Within r2SCAN+D4, CeHg₃Se₂F₆ (P3̄m1, no. 164) is found to have a ρ of 6.34 g/cm^3 and an energy above the lowest-energy combination of other phases of 63 meV/atom.

Within rSCAN, rock-salt RbF (Fm3̄m, no. 225) (pressurized to 1 GPa) is found to have an average electron effective mass of 0.47 mₑ.

Within r2SCAN, YRh₂Pb (Fm3̄m, no. 225) is found to have an enthalpy of formation of -0.60 eV atom⁻¹.

K₆Cu₂O₅ (C2/m, no. 12) was studied in r2SCAN, where its ρ equals 2.93 g/cm^3, its energy above the lowest-energy combination of other phases equals 54 meV/atom and its energy of cohesion equals 3.24 eV atom⁻¹.

CuAu-ordered Ga₂PAs (P4̄m2, no. 115) (under biaxial strain of +1.5% in the (001) plane) was studied in PBEsol, where its a-axis length equals 3.982 angstrom, its unit-cell parameter c equals 5.469 angstrom, its ρ equals 4.699 g/cm^3, its ⟨d_NN⟩ equals 2.401 angstrom, its shortest Ga nearest-neighbour distance equals 2.387 angstrom and its longest center-to-vertex distance in the Ga coordination polyhedron equals 2.444 angstrom.

Within LDA, Ru is found to have a softest optical mode frequency at q = 0 (negative if unstable) of 199.7 cm-1.

La₄Yb (R3̄m, no. 166) was studied in PBEsol, where its ω_log equals 6.4 meV, its λ_L (clean limit) equals 97 nm, its ξ_0 (clean limit) equals 10 nm, its superconducting gap variation over the Fermi surface equals 27 % and its λ_ep⟨(ħω)²⟩ equals 89 meV².

ZrTaCu₂ (P6̄m2, no. 187) was studied in PET-OMAD-S (machine-learned potential), where its VRH shear modulus G equals 16.82 GPa, its Young's modulus (Voigt–Reuss–Hill average) equals 48.44 GPa, its C11 equals 144.4 GPa, its C12 equals 142.7 GPa, its C13 equals 98.63 GPa and its C33 equals 240.4 GPa.

Li₇Cu₂Si (Imma, no. 74) was studied in r2SCAN, where its total magnetic moment per atom equals 0.00 μ_B/atom.

Within PBEsol, TiWN₂ (P6̄m2, no. 187) is found to have a DOS within ~0.2 eV of E_F of 0.228 states/eV per atom, an average electron speed at the Fermi level of 2.388 10⁵ m/s, a VRH shear modulus G of 244.0 GPa, a Young's modulus (Voigt–Reuss–Hill average) of 591.0 GPa, a C11 of 662.1 GPa and a C12 of 207.6 GPa.

Within PBEsol, Hf₂Ge (I4/mcm, no. 140) (under biaxial strain of +1.2% in the (001) plane) (remark: doubtful) is found to have a room-temperature resistivity of 27.3 micro-ohm cm. In experiments on unstrained Hf2Ge (I4/mcm), the resistivity is 40 μΩ cm (polycrystal, 293 K, four-probe).

Within r2SCAN, MgGa₂ (I4/mmm, no. 139) is found to have a total magnetic moment per atom of 0.00 μ_B/atom.

Within HSE06 with spin-orbit coupling, BiCdSe (R3̄m, no. 166) is found to have an E_g (HSE06+SOC) of 0.28 eV and a HSE06 topologically non-trivial gap of 0.00 eV.

ZrW₃Tc₄ (Im3̄m, no. 229) was studied in anisotropic Eliashberg theory in PBEsol, where its superconducting transition temperature from anisotropic Eliashberg theory equals 6.0 K.

Ge₅Si₃ (P3m1, no. 156) was studied in RPBE (remark: doubtful: it includes the strain energy of another functional's geometry), where its enthalpy of formation equals 0.04 eV atom⁻¹.

B1 BaS was studied in RPBE, where its reciprocal of the direction-averaged inverse hole effective mass equals 0.621 mₑ.

SnSi₃ (P4̄m2, no. 115) (under uniaxial strain of -2.4% in the [100] direction, other dimensions fixed) was studied in PBEsol, where its E_strain equals 6.481 meV/atom and its uniaxial stress (+ tensile, − compressive) equals -3.715 GPa.

Within PBE, IrAgCu₂ (P4/mmm, no. 123) (remark: doubtful: it includes the strain energy of another functional's geometry) is found to have an enthalpy of formation of 0.19 eV atom⁻¹.

Within r2SCAN+rVV10, InSiHS (Pmn2₁, no. 31) is found to have a vertical energy spacing from the valence band edge to the next band below of 0.72 eV, a closest approach in energy of the next band to the lowest conduction band in the vicinity of the CBM of 0.14 eV, a minimum splitting between the top two valence bands near the VBM of 0.59 eV, a magnitude of the exchange splitting of the conduction band edge of 0.00 eV, a splitting between the spin-up and spin-down valence band maxima of 0.00 eV and a hole effective mass averaged in the layer plane of 0.25 mₑ.

Within r2SCAN, LaB₂C₄ (Pm, no. 6) is found to have an enthalpy of formation of -0.31 eV atom⁻¹.

Within PET-MAD-S 1.6 (machine-learned potential), Ruddlesden-Popper Sr₂TiO₄ (under biaxial strain of -3% in the (001) plane) is found to have an E_strain of 23.49 meV/atom and an average in-plane stress (tensile positive) of -9.872 GPa.

Within HSEsol, Tl₄CdCl₆ (Im3̄m, no. 229) is found to have a calculated band gap of 3.75 eV.

Within LDA, Cs₄Al₃F₁₃ (P4/mmm, no. 123) is found to have a total magnetic moment per atom of 0.00 μ_B/atom.

Within r2SCAN, Nb₂BN (Cmcm, no. 63) is found to have a ρ of 7.92 g/cm^3, an energy above the lowest-energy combination of other phases of 29 meV/atom, an energy of cohesion of 7.00 eV atom⁻¹ and a density of states at the Fermi level of 0.25 per eV per atom. Experiment gives it a density of 7.85 g/cm³ (orthorhombic, powder, X-ray density, nitrogen-deficient Nb2BN(1-x), X-ray diffraction).